Simulation summary

## Ti2Li in I4/mmm
PBEsol results
phonon-limited resistivity at 300 K: 27.3 μΩ cm

## fluorite-type lanthanum dihydride in Fm-3m, No. 225, +2% biaxial strain in the (001) plane
PBEsol results
phonon-limited resistivity at 300 K: 16.9 μΩ cm
measured: unstrained LaH2 (Fm-3m): resistivity 30 μΩ cm (295 K)

## Mo3 Ti2 in R-3m, No. 166
PBEsol results
phonon-limited resistivity at 300 K: 27.2 μΩ cm

## LiAg in P-6m2, on the lattice of LiPt
PBEsol results
remark: doubtful
phonon-limited resistivity at 300 K: 5.5 μΩ cm

## Zr2CN in P4/nmm, 2 + 2 superlattice
PBEsol results
phonon-limited resistivity at 300 K: 13.5 μΩ cm

## diplatinum silicide (Pt2Si) in I4/mmm, No. 139
PBEsol results
remark: doubtful: the differences between the cells may be largely numerical noise or rounding
phonon-limited resistivity at 300 K: 4.2 μΩ cm
measured: Pt2Si (I4/mmm): resistivity 35.2 μΩ cm (film, 295 K, four-point probe)

## scandium phosphide (ScP) in Fm-3m, No. 225, on the lattice of ScAs
r2SCAN results
remark: doubtful
phonon-limited resistivity at 300 K: 26.8 μΩ cm

## Th3Ge2 in P4/mbm
r2SCAN results
phonon-limited resistivity at 300 K: 63.1 μΩ cm

## Al3 Co1 Ni1 Pt1 in P4mm, No. 99
PBEsol results
phonon-limited resistivity at 300 K: 11.6 μΩ cm

## Mo2 N1 Nb1 in P4/nmm, No. 129
PBEsol results
phonon-limited resistivity at 300 K: 12.2 μΩ cm

## zirconium silicon selenide (ZrSiSe) in P4/nmm, No. 129
r2SCAN results
phonon-limited resistivity at 300 K: 21.2 μΩ cm

## anti-NiAs-type niobium mononitride, +2% biaxial strain in the (0001) plane
r2SCAN results
phonon-limited resistivity at 300 K: 18.9 μΩ cm
measured: unstrained NbN (fcc, Fm-3m): resistivity 78 μΩ cm

## O1 Pb3 Zr5 in P6_3/mcm, No. 193
PBEsol results
phonon-limited resistivity at 300 K: 61.9 μΩ cm

## Ir1 Si2 Tc1 in Fm-3m, No. 225
r2SCAN results
phonon-limited resistivity at 300 K: 5.7 μΩ cm

## Nb1 Ta2 in P-3m1, No. 164
PBEsol results
phonon-limited resistivity at 300 K: 19.2 μΩ cm

## Pt1 Sc1 Tc1 Zr1 in F-43m, No. 216
r2SCAN results
phonon-limited resistivity at 300 K: 11.0 μΩ cm

## Ca2 N1 Na1 in P6_3/mmc, No. 194
r2SCAN results
phonon-limited resistivity at 300 K: 7.7 μΩ cm

## D022 TiAl3 in I4/mmm, +2% uniaxial strain along [110]
r2SCAN results
phonon-limited resistivity at 300 K: 10.8 μΩ cm
measured: TiAl3 (I4/mmm): resistivity 20 μΩ cm (film, approximate value)

## Zr2PdSb3 in P-4m2
r2SCAN results
phonon-limited resistivity at 300 K: 40.4 μΩ cm

## La1 P2 Ru2 in I4/mmm, No. 139
PBEsol results
phonon-limited resistivity at 300 K: 36.3 μΩ cm
measured: resistivity 110 μΩ cm (in the basal plane, 300 K, as recorded in the Material Properties Open Database)

## AlB2-type ScB2 in P6/mmm
PBEsol results
phonon-limited resistivity at 300 K: 7.8 μΩ cm
measured: resistivity 55 μΩ cm (293 K, approximate, read from a figure)

## tantalum diantimonide (TaSb2) in I4/mcm, No. 140
r2SCAN results
phonon-limited resistivity at 300 K: 40.4 μΩ cm

## AlB2-type yttrium diboride in P6/mmm, No. 191, +1.5% biaxial strain in the (10-10) plane
PBEsol results
phonon-limited resistivity at 300 K: 13.9 μΩ cm
measured: unstrained YB2 (P6/mmm): resistivity 39 μΩ cm (298 K)

## Ca3 N1 Si1 in Pm-3m, No. 221, on the lattice of Ca3GeN
r2SCAN results
phonon-limited resistivity at 300 K: 62.1 μΩ cm

## iridium dioxide (IrO2) in P4_2/mnm, No. 136, -0.75% biaxial strain in the (100) plane
PBEsol results
phonon-limited resistivity at 300 K: 8.1 μΩ cm
measured: unstrained IrO2 (rutile, P42/mnm): resistivity 35 μΩ cm (bulk)

## Al1 Li2 Ni4 Si1 in P4/mmm, No. 123
r2SCAN results
phonon-limited resistivity at 300 K: 7.4 μΩ cm

## rock-salt hafnium monocarbide, +2% biaxial strain in the (001) plane, other dimensions held
r2SCAN results
phonon-limited resistivity at 300 K: 16.0 μΩ cm
measured: unstrained HfC (rock salt, Fm-3m): resistivity 45 μΩ cm

## D022 tantalum trialuminide
PBEsol results
remark: doubtful
phonon-limited resistivity at 300 K: 23.7 μΩ cm
measured: resistivity 141.9 μΩ cm

## LiAg7 in Fm-3m
r2SCAN results
phonon-limited resistivity at 300 K: 3.0 μΩ cm

## IrPtNiAl3 in P4mm
r2SCAN results
phonon-limited resistivity at 300 K: 13.0 μΩ cm

## Nb1 Re1 in Cmme, No. 67
PBEsol results
phonon-limited resistivity at 300 K: 29.0 μΩ cm

## AlB2-type zirconium diboride, +0.5% biaxial strain in the (10-10) plane
r2SCAN results
phonon-limited resistivity at 300 K: 5.4 μΩ cm
measured: unstrained ZrB2 (AlB2-type hexagonal, P6/mmm): resistivity 10 μΩ cm (ceramic, 300 K, four-probe ac resistivity)